{"formula": "tetragonal intermetallic LuLi4", "sg": "#87", "xc": "r2SCAN meta-GGA", "stiffness matrix element C33 [GPa]": 31.00, "stiffness matrix element C44 [GPa]": 12.86, "Poisson's ratio (Hill)": 0.286, "longitudinal sound velocity v_l (polycrystalline) [km s⁻¹]": 3.285, "isotropic aggregate V_S [km s⁻¹]": 1.798, "elastic Debye temperature θ_D [K]": 213.4}
{"formula": "orthorhombic Cs2CuCl4 (cesium copper chloride)", "sg": "#62", "xc": "r2SCAN+rVV10", "stiffness matrix element C33 [GPa]": 30.5, "stiffness matrix element C44 [GPa]": 2.8, "stiffness matrix element C66 [GPa]": 4.8}
{"formula": "tetragonal AgCdPO4", "sg": "#82", "xc": "DFT (PBEsol)", "stiffness matrix element C33 [GPa]": 58.63, "stiffness matrix element C44 [GPa]": 13.15, "Poisson's ratio (Hill)": 0.431, "longitudinal sound velocity v_l (polycrystalline) [km s⁻¹]": 4.017, "isotropic aggregate V_S [km s⁻¹]": 1.400, "elastic Debye temperature θ_D [K]": 189.7}
{"formula": "Sc4AgCu2Zn", "sg": "R-3m", "xc": "r2SCAN meta-GGA", "stiffness matrix element C33 [GPa]": 160.5, "stiffness matrix element C44 [GPa]": 37.19, "Poisson's ratio (Hill)": 0.302, "longitudinal sound velocity v_l (polycrystalline) [km s⁻¹]": 5.138, "isotropic aggregate V_S [km s⁻¹]": 2.737, "elastic Debye temperature θ_D [K]": 346.7}
{"formula": "orthorhombic Co2SiO4", "sg": "#62", "xc": "PBE+U", "stiffness matrix element C33 [GPa]": 266, "stiffness matrix element C44 [GPa]": 49.6, "stiffness matrix element C66 [GPa]": 33.0}
{"formula": "trigonal ordered W0.25Mo0.75S1.75Se0.25", "sg": "#156", "xc": "rVV10", "stiffness matrix element C33 [GPa]": 56.81, "stiffness matrix element C44 [GPa]": 13.93, "Poisson's ratio (Hill)": 0.240}
{"formula": "pyrite-type NiS2", "sg": "#205", "xc": "vdW-DF2", "stiffness matrix element C33 [GPa]": 114, "stiffness matrix element C44 [GPa]": 46.8, "stiffness matrix element C66 [GPa]": 46.8}
{"formula": "tetragonal ordered Hf0.5Ti1.5Zn", "sg": "#99", "xc": "DFT (PBEsol)", "stiffness matrix element C33 [GPa]": 143.6, "stiffness matrix element C44 [GPa]": 112.7, "isotropically averaged Drude plasma energy [eV]": 3.711, "basal-plane Drude plasma energy ħω_p [eV]": 4.017, "ħω_p,c [eV]": 3.008, "direction-averaged ρλ [10⁻¹⁶ Ω m²]": 10.97}
{"formula": "tetragonal AgGaSe2 (silver gallium selenide)", "sg": "#84", "case": "fixed AgAlSe2 cell", "xc": "r2SCAN meta-GGA", "stiffness matrix element C33 [GPa]": 42.66, "stiffness matrix element C44 [GPa]": 1.32, "Poisson's ratio (Hill)": 0.339}
{"formula": "cubic RbCaF3", "xc": "DFT (PBEsol)", "stiffness matrix element C33 [GPa]": 115, "stiffness matrix element C44 [GPa]": 19.9, "stiffness matrix element C66 [GPa]": 19.9}
{"formula": "V2AlC MAX phase", "xc": "HSE06+D3", "stiffness matrix element C33 [GPa]": 387, "stiffness matrix element C44 [GPa]": 184, "stiffness matrix element C66 [GPa]": 137}
{"formula": "tetragonal Nb3CN2", "sg": "#139", "xc": "DFT (PBEsol)", "stiffness matrix element C33 [GPa]": 707.0, "stiffness matrix element C44 [GPa]": 113.8, "Poisson's ratio (Hill)": 0.271, "longitudinal sound velocity v_l (polycrystalline) [km s⁻¹]": 8.182, "isotropic aggregate V_S [km s⁻¹]": 4.583, "elastic Debye temperature θ_D [K]": 689.7}
{"formula": "trigonal TiWS3Se", "sg": "#156", "xc": "HSE06+D3(BJ)", "stiffness matrix element C33 [GPa]": 79.01, "stiffness matrix element C44 [GPa]": 17.97, "Poisson's ratio (Hill)": 0.240}
{"formula": "orthorhombic CsSCN", "sg": "#62", "xc": "rVV10", "stiffness matrix element C33 [GPa]": 35.6, "stiffness matrix element C44 [GPa]": 2.8, "stiffness matrix element C66 [GPa]": 3.8}
{"formula": "cyanospinel K2Hg(CN)4", "xc": "RPBE", "stiffness matrix element C33 [GPa]": 18.0, "stiffness matrix element C44 [GPa]": 3.1, "stiffness matrix element C66 [GPa]": 3.1}
{"formula": "Ti5In", "sg": "P4/mmm", "xc": "DFT (PBEsol)", "stiffness matrix element C33 [GPa]": 158.4, "stiffness matrix element C44 [GPa]": 66.80, "isotropically averaged Drude plasma energy [eV]": 3.174, "basal-plane Drude plasma energy ħω_p [eV]": 3.787, "ħω_p,c [eV]": 1.243, "direction-averaged ρλ [10⁻¹⁶ Ω m²]": 12.70}
{"formula": "tetragonal intermetallic Mo4IrRhNi2", "sg": "#123", "xc": "DFT (PBEsol)", "stiffness matrix element C33 [GPa]": 426.5, "stiffness matrix element C44 [GPa]": 165.2, "Poisson's ratio (Hill)": 0.312, "longitudinal sound velocity v_l (polycrystalline) [km s⁻¹]": 6.113, "isotropic aggregate V_S [km s⁻¹]": 3.195, "elastic Debye temperature θ_D [K]": 445.7}
{"formula": "rutile ZnF2", "xc": "r2SCAN+D3", "stiffness matrix element C33 [GPa]": 208, "stiffness matrix element C44 [GPa]": 38.4, "stiffness matrix element C66 [GPa]": 88.3, "experiment": "C33 = 192.2 GPa, C44 = 39.5 GPa, C66 = 80.7 GPa"}
{"formula": "trigonal SnGeSiO6", "sg": "#149", "xc": "HSE06 hybrid DFT", "stiffness matrix element C33 [GPa]": 375.7, "stiffness matrix element C44 [GPa]": 149.7, "Poisson's ratio (Hill)": 0.258, "longitudinal sound velocity v_l (polycrystalline) [km s⁻¹]": 8.562, "isotropic aggregate V_S [km s⁻¹]": 4.892, "elastic Debye temperature θ_D [K]": 762.9}
{"formula": "PrAlO3", "sg": "R-3c", "xc": "HSE06+D3", "stiffness matrix element C33 [GPa]": 449, "stiffness matrix element C44 [GPa]": 139, "stiffness matrix element C66 [GPa]": 115}
{"formula": "hexagonal LiSr2AgP2 (lithium strontium silver phosphide)", "sg": "#187", "xc": "AM05", "stiffness matrix element C33 [GPa]": 75.57, "stiffness matrix element C44 [GPa]": 36.53, "Poisson's ratio (Hill)": 0.209, "longitudinal sound velocity v_l (polycrystalline) [km s⁻¹]": 4.931, "isotropic aggregate V_S [km s⁻¹]": 2.992, "elastic Debye temperature θ_D [K]": 350.0}
{"formula": "trigonal Cs2KCl3 (cesium potassium chloride)", "sg": "#164", "xc": "DFT (PBEsol)", "stiffness matrix element C33 [GPa]": 22.56, "stiffness matrix element C44 [GPa]": 12.02, "Poisson's ratio (Hill)": 0.295, "longitudinal sound velocity v_l (polycrystalline) [km s⁻¹]": 2.889, "isotropic aggregate V_S [km s⁻¹]": 1.559, "elastic Debye temperature θ_D [K]": 155.1}
{"formula": "orthorhombic CeRhAs (cerium rhodium arsenide)", "sg": "#62", "xc": "optB86b-vdW", "stiffness matrix element C33 [GPa]": 214, "stiffness matrix element C44 [GPa]": 34.2, "stiffness matrix element C66 [GPa]": 41.9}
{"formula": "rhombohedral Cs2SnTeO6", "sg": "#146", "xc": "DFT (PBEsol)", "stiffness matrix element C33 [GPa]": 9.98, "stiffness matrix element C44 [GPa]": 22.00, "Poisson's ratio (Hill)": 0.242, "longitudinal sound velocity v_l (polycrystalline) [km s⁻¹]": 3.289, "isotropic aggregate V_S [km s⁻¹]": 1.919, "elastic Debye temperature θ_D [K]": 236.8}
{"formula": "HfFeSi", "sg": "P4/nmm", "xc": "HSE06 hybrid DFT", "stiffness matrix element C33 [GPa]": 268.2, "stiffness matrix element C44 [GPa]": 73.58, "Poisson's ratio (Hill)": 0.236, "longitudinal sound velocity v_l (polycrystalline) [km s⁻¹]": 5.487, "isotropic aggregate V_S [km s⁻¹]": 3.224, "elastic Debye temperature θ_D [K]": 431.9}
{"formula": "tetragonal Na5CuO2Te", "sg": "#123", "xc": "DFT (PBEsol)", "stiffness matrix element C33 [GPa]": 65.94, "stiffness matrix element C44 [GPa]": 10.98, "Poisson's ratio (Hill)": 0.300, "longitudinal sound velocity v_l (polycrystalline) [km s⁻¹]": 4.269, "isotropic aggregate V_S [km s⁻¹]": 2.283, "elastic Debye temperature θ_D [K]": 277.6}
{"formula": "rocksalt SmTe", "sg": "#225", "case": "4f electrons treated as valence", "xc": "HSE06 hybrid DFT", "stiffness matrix element C33 [GPa]": 84.7, "stiffness matrix element C44 [GPa]": 16.0, "stiffness matrix element C66 [GPa]": 16.0}
{"formula": "orthorhombic Ba4Ru3O10 (barium ruthenium oxide)", "sg": "#64", "xc": "DFT (PBEsol)", "stiffness matrix element C33 [GPa]": 163, "stiffness matrix element C44 [GPa]": 48.6, "stiffness matrix element C66 [GPa]": 42.5}
{"formula": "tetragonal intermetallic MgPt5Sn", "sg": "#123", "xc": "rVV10", "stiffness matrix element C33 [GPa]": 212.3, "stiffness matrix element C44 [GPa]": 65.62, "Poisson's ratio (Hill)": 0.328, "longitudinal sound velocity v_l (polycrystalline) [km s⁻¹]": 3.990, "isotropic aggregate V_S [km s⁻¹]": 2.018, "elastic Debye temperature θ_D [K]": 257.4}
{"formula": "trigonal ordered Ta0.5Nb0.5Co2", "sg": "#164", "xc": "r2SCAN meta-GGA", "stiffness matrix element C33 [GPa]": 240.4, "stiffness matrix element C44 [GPa]": 48.14, "Poisson's ratio (Hill)": 0.369, "longitudinal sound velocity v_l (polycrystalline) [km s⁻¹]": 4.776, "isotropic aggregate V_S [km s⁻¹]": 2.175, "elastic Debye temperature θ_D [K]": 310.6}
{"formula": "hexagonal intermetallic RhRu6Pt", "sg": "#187", "xc": "DFT (PBEsol)", "stiffness matrix element C33 [GPa]": 659.7, "stiffness matrix element C44 [GPa]": 138.9, "Poisson's ratio (Hill)": 0.279, "longitudinal sound velocity v_l (polycrystalline) [km s⁻¹]": 6.401, "isotropic aggregate V_S [km s⁻¹]": 3.543, "elastic Debye temperature θ_D [K]": 493.2}
{"formula": "orthorhombic MgCr2O4 (magnesium chromium oxide)", "sg": "#63", "xc": "BEEF-vdW", "stiffness matrix element C33 [GPa]": 333, "stiffness matrix element C44 [GPa]": 113, "stiffness matrix element C66 [GPa]": 109}